Computed values

Li$_{3}$V$_{2}$(PO$_{4}$)$_{3}$ (No. 148) by harmonic phonons (r2SCAN+U, with PBEsol+U's Born charges) → high-to-low edge ratio of the lowest vibrational band gap in r2SCAN with a Hubbard U correction (1 if no gap exists) 1.06, r2SCAN+U ZPE 90.9 meV per atom, lattice vibrational entropy at 298 K from r²SCAN+U harmonic phonons 296 J/(mol K), phonon heat capacity at 298 K in the harmonic approximation (r2SCAN+U) 326 J/(mol K)
zinc-blende ZnO by DFT (PBEsol) → linear CTE α$_{avg}$ (300 K) 3.505 ×10⁻⁶ K⁻¹, Grüneisen parameter at 300 K 0.542, C$_{p}$ at 300 K 40.26 J/(mol K), entropy S at T = 298.15 K 45.10 J/(mol K) [measured: ZnO (P63mc): Grüneisen parameter 0.81; ZnO (zincite, P63mc): linear thermal expansion coefficient 4 10⁻⁶/K, heat capacity 40.25 J/(mol K) (298 K), standard entropy 43.64 J/(mol K) (298 K)]
pyrite-type MgTe$_{2}$ by PET-OMAD-S (machine-learned potential) → lowest Γ-point phonon frequency excluding acoustic modes (imaginary reported as negative) 51.14 1/cm, linear CTE α$_{avg}$ (300 K) 15.36 ×10⁻⁶ K⁻¹, Grüneisen parameter at 300 K 1.351, C$_{p}$ at 300 K 73.08 J/(mol K), entropy S at T = 298.15 K 122.61 J/(mol K)
RuIrSb2 (P21/m), element: Sb by a learned potential, harmonic, at constant volume, on a structure that the potential relaxed and DFT didn't → MLIP harmonic C$_{V}$(298 K) 94.8 J/(mol K)
calcium arsenide (Ca$_{2}$As) (No. 139) by DFT (PBEsol) → lowest Γ-point phonon frequency excluding acoustic modes (imaginary reported as negative) 91.55 1/cm, linear CTE α$_{avg}$ (300 K) 19.15 ×10⁻⁶ K⁻¹, CTE perpendicular to c at 300 K 23.05 ×10⁻⁶ K⁻¹, c-axis coefficient of thermal expansion (CTE) at 300 K 11.34 ×10⁻⁶ K⁻¹, Grüneisen parameter at 300 K 1.605, C$_{p}$ at 300 K 73.65 J/(mol K)
NdScNiAs2 (P63mc) by PBEsol, quasi-harmonic to first order, at constant pressure, with the electrons' part, if any → C$_{p}$ at 300 K (PBEsol) 119.5 J/(mol K)
ZnBrCl (No. 33) by PBEsol, harmonic → PBEsol first phonon gap edge ratio (upper/lower, 1 if gapless) 1.49, zero-point vibrational energy calculated with PBEsol 26.2 meV per atom, S$_{vib}$ (298 K, PBEsol) 125.7 J/(mol K)
Mg2InNbO6 (R3) by a learned potential, harmonic, at constant volume, on a structure that the potential relaxed and DFT didn't → MLIP harmonic C$_{V}$(298 K) 186 J/(mol K)
4H-C by PET-OMAD-S (machine-learned potential) → entropy S at T = 298.15 K 2.554 J/(mol K) [measured: C (phase not stated): standard entropy 1.36 cal/(mol K)]
CaTl$_{3}$ intermetallic (No. 221) by PBEsol, quasi-harmonic to first order, at constant pressure → C$_{p}$ at 300 K (PBEsol) 105.6 J/(mol K)
MgZn2Te3 (P3m1) by DFT (PBEsol) → lowest Γ-point phonon frequency excluding acoustic modes (imaginary reported as negative) 34.77 1/cm, linear CTE α$_{avg}$ (300 K) 6.471 ×10⁻⁶ K⁻¹, CTE perpendicular to c at 300 K 7.631 ×10⁻⁶ K⁻¹, c-axis coefficient of thermal expansion (CTE) at 300 K 4.151 ×10⁻⁶ K⁻¹, Grüneisen parameter at 300 K 0.650, C$_{p}$ at 300 K 143.52 J/(mol K)
akimotoite (MgSiO3) (R-3) by DFT (PBEsol) → lowest Γ-point phonon frequency excluding acoustic modes (imaginary reported as negative) 282.5 1/cm, linear CTE α$_{avg}$ (300 K) 6.564 ×10⁻⁶ K⁻¹, CTE perpendicular to c at 300 K 5.619 ×10⁻⁶ K⁻¹, c-axis coefficient of thermal expansion (CTE) at 300 K 8.453 ×10⁻⁶ K⁻¹, Grüneisen parameter at 300 K 1.308, C$_{p}$ at 300 K 80.50 J/(mol K) [measured: linear thermal expansion coefficient 8.13 10⁻⁶/K (298 to 876 K, X-ray cell volumes), linear thermal expansion coefficient 10 10⁻⁶/K (ilmenite, along c, 298 to 876 K), heat capacity 77 J/(mol K) (300 K, smoothed fit to three published calorimetric data sets); MgSiO3 (enstatite, Pbca): Grüneisen parameter 1.23 (300 K)]
PdPtGe$_{2}$Se$_{2}$ (No. 4) by a learned potential, harmonic, on a structure that the potential relaxed and DFT didn't → highest zone-centre mode wavenumber from an ML force field neglecting LO/TO splitting 267 1/cm, minimum phonon frequency over cell-doubling q-points with a machine-learned interatomic potential (negative values denote imaginary frequencies) 61 1/cm, MLIP maximum phonon frequency 278 1/cm, MLIP-predicted mean phonon wavenumber 184 1/cm, zero-point energy from a machine-learned potential 34.2 meV per atom, vibrational contribution to the entropy at T = 298 K (ML potential) 183.6 J/(mol K)
barium copper silicide (Ba$_{4}$Cu$_{3}$Si$_{20}$) (No. 223), temperature: 300 by PET-OMat, anharmonic (SCPH), at 300 K, on a structure that the potential relaxed and DFT didn't → MLIP-based SCPH volume V at T = 300 K 20.82 Å³/atom, vibrational entropy at 300 K from SCPH with a machine-learning potential 753 J/(mol K)
sodium gold selenide (NaAuSe) (No. 62), element: Na by r2SCAN+rVV10, harmonic → upper edge divided by lower edge of the lowest-frequency gap in the r2SCAN phonon spectrum (set to 1 without a gap) 1.27, E$_{ZPE}$ (r2SCAN) 21.2 meV per atom, DFT (r2SCAN) vibrational entropy at T = 298 K 139.5 J/(mol K), Na phonon band center from r2SCAN 127 1/cm, r²SCAN average force constant of sodium 25 N/m, 1D u$_{rms}$(Na) at 0 K (r2SCAN) 0.0846 Å
Cs2LaNpO6 (Fm-3m) by r2SCAN, harmonic → upper edge divided by lower edge of the lowest-frequency gap in the r2SCAN phonon spectrum (set to 1 without a gap) 1.21, E$_{ZPE}$ (r2SCAN) 44.3 meV per atom, DFT (r2SCAN) vibrational entropy at T = 298 K 292 J/(mol K), harmonic heat capacity at 298 K by r2SCAN 217 J/(mol K), frequency of the octahedral tilting phonon from r2SCAN (imaginary values given as negative) 146 1/cm
Zr(SCN)$_{2}$S (No. 2) by a learned potential, harmonic, at constant volume, on a structure that the potential relaxed and DFT didn't → MLIP harmonic C$_{V}$(298 K) 148.8 J/(mol K)
Cu by PET-OMAD-S (machine-learned potential) → linear CTE α$_{avg}$ (300 K) 15.72 ×10⁻⁶ K⁻¹, Grüneisen parameter at 300 K 2.080, C$_{p}$ at 300 K 24.20 J/(mol K), entropy S at T = 298.15 K 31.75 J/(mol K) [measured: linear thermal expansion coefficient 17.6 10⁻⁶/K (deoxidized), Grüneisen parameter 1.96 (derived from expansion, compressibility and heat capacity), heat capacity 24.2 J/(mol K) (fcc, 298 K), standard entropy 33.2 J/(mol K) (298.15 K, evaluated compilation)]
half-Heusler MgPtSb by PET-OMAD-S (machine-learned potential) → lowest Γ-point phonon frequency excluding acoustic modes (imaginary reported as negative) 137.2 1/cm, linear CTE α$_{avg}$ (300 K) 13.18 ×10⁻⁶ K⁻¹, Grüneisen parameter at 300 K 1.970, C$_{p}$ at 300 K 72.72 J/(mol K), entropy S at T = 298.15 K 110.16 J/(mol K)
barium gold silicide (BaAu$_{2}$Si$_{2}$) (No. 139), element: Au by PBEsol, harmonic, at constant volume → isochoric heat capacity at T = 298 K from harmonic lattice dynamics (DFT-PBEsol) 118.0 J/(mol K)
Rh$_{4}$Pt$_{2}$Al$_{7}$ intermetallic (No. 166) by PBEsol, quasi-harmonic to first order, at constant pressure → C$_{p}$ at 300 K (PBEsol) 298 J/(mol K)
LT-TiPtGe, under an applied pressure of 3 GPa by DFT (PBEsol) → lowest Γ-point phonon frequency excluding acoustic modes (imaginary reported as negative) 205.4 1/cm, linear CTE α$_{avg}$ (300 K) 6.353 ×10⁻⁶ K⁻¹, Grüneisen parameter at 300 K 1.546, C$_{p}$ at 300 K 69.54 J/(mol K), entropy S at T = 298.15 K 89.19 J/(mol K)
wurtzite CdTe (P63mc) by DFT (PBEsol) → lowest Γ-point phonon frequency excluding acoustic modes (imaginary reported as negative) 26.94 1/cm, linear CTE α$_{avg}$ (300 K) 4.676 ×10⁻⁶ K⁻¹, CTE perpendicular to c at 300 K 4.608 ×10⁻⁶ K⁻¹, Grüneisen parameter at 300 K 0.491, C$_{p}$ at 300 K 48.80 J/(mol K), entropy S at T = 298.15 K 95.50 J/(mol K) [measured: CdTe (F-43m): linear thermal expansion coefficient 4.7 10⁻⁶/K (300 K), Grüneisen parameter -0.85 (limit T to 0 K, from thermal data), standard entropy 100.4 J/(mol K) (298 K); CdTe (cubic, F-43m): heat capacity 49.2 J/(mol K) (300 K); CdTe (zincblende, F-43m): linear thermal expansion coefficient 5.1 10⁻⁶/K (300 K)]
rubidium barium arsenide (RbBaAs) (No. 194), element: Ba by PBEsol, harmonic → PBEsol first phonon gap edge ratio (upper/lower, 1 if gapless) 1, zero-point vibrational energy calculated with PBEsol 15.2 meV per atom, S$_{vib}$ (298 K, PBEsol) 151.2 J/(mol K), isochoric heat capacity at T = 298 K from harmonic lattice dynamics (DFT-PBEsol) 73.8 J/(mol K), average Ba vibrational frequency (PBEsol) 76 1/cm, Ba RMS thermal displacement per Cartesian direction at 298 K from PBEsol 0.137 Å